DFT results

r²SCAN and r²SCAN+rVV10 gives BaTbAgS3 (space group C2/m) an optical permittivity ε_opt of 6.10, an ε_ionic of 9.46, an index of refraction of 2.47, an optical birefringence of 0.039, a reflectance in the transparent region below the gap of 0.180 and an electronic contribution to the polarizability of 22.1 Å³ per formula unit. HSE06 gives Nd(OH)₃ (space group P6₃/m) an optical permittivity ε_opt of 3.02, an index of refraction of 1.74, an optical birefringence of 0.052, a reflectance in the transparent region below the gap of 0.073 and an electronic contribution to the polarizability of 6.45 Å³ per formula unit. HSE06, on the structure from r²SCAN predicts that GdB3O6 (space group R-3c) has an optical permittivity ε_opt of 2.61. HSE06 gives RbMnBr₃ (space group P6₃/mmc) an optical permittivity ε_opt of 3.18, an index of refraction of 1.78, an optical birefringence of 0.049, a reflectance in the transparent region below the gap of 0.079 and an electronic contribution to the polarizability of 15.4 Å³ per formula unit. r²SCAN and r²SCAN+rVV10 gives K₄Au₆S₅ (space group P6̄2c) an optical permittivity ε_opt of 4.96, an ε_ionic of 2.57, an index of refraction of 2.23, an optical birefringence of 0.171, a reflectance in the transparent region below the gap of 0.145 and an electronic contribution to the polarizability of 52.6 Å³ per formula unit. HSE06 predicts that Ba2YGaS5 (space group P-1) has an optical permittivity ε_opt of 4.82, an index of refraction of 2.19, an optical birefringence of 0.052, a reflectance in the transparent region below the gap of 0.140 and an electronic contribution to the polarizability of 31.4 Å³ per formula unit. HSE06 predicts that Mg₂HgSe₃ (space group Cc) has an optical permittivity ε_opt of 5.40, an index of refraction of 2.32, an optical birefringence of 0.032, a reflectance in the transparent region below the gap of 0.159 and an electronic contribution to the polarizability of 22.9 Å³ per formula unit. HSE06 predicts that Ba2(NO3)(OH)3 (space group P-62m) has an optical permittivity ε_opt of 2.66, an index of refraction of 1.63, an optical birefringence of 0.050, a reflectance in the transparent region below the gap of 0.058 and an electronic contribution to the polarizability of 13.5 Å³ per formula unit. In experiments on it, the size of the birefringence is 0.08 (at 589.6 nm, retardation in a polarizing microscope). r²SCAN and r²SCAN+rVV10 gives CsMgBr3 (space group P63/mmc) an optical permittivity ε_opt of 3.01, an ε_ionic of 3.83, an index of refraction of 1.74, an optical birefringence of 0.011, a reflectance in the transparent region below the gap of 0.072 and an electronic contribution to the polarizability of 15.2 Å³ per formula unit. HSE06 gives SrCaTi2O6 (space group Cmcm) an optical permittivity ε_opt of 5.07, an index of refraction of 2.25, an optical birefringence of 0.026, a reflectance in the transparent region below the gap of 0.148 and an electronic contribution to the polarizability of 15.9 Å³ per formula unit. HSE06 predicts that RbFeCl₄ (space group Pnma) has an optical permittivity ε_opt of 2.74, an index of refraction of 1.66, an optical birefringence of 0.009, a reflectance in the transparent region below the gap of 0.061 and an electronic contribution to the polarizability of 15.7 Å³ per formula unit. r²SCAN predicts that Pb₄Zr₂Ta₂O₁₃ (space group P1) has an optical permittivity ε_opt of 5.48, an index of refraction of 2.34, an optical birefringence of 0.040, a reflectance in the transparent region below the gap of 0.161, an electronic contribution to the polarizability of 44.6 Å³ per formula unit and a highest infrared-active longitudinal optical mode frequency of 863 cm⁻¹.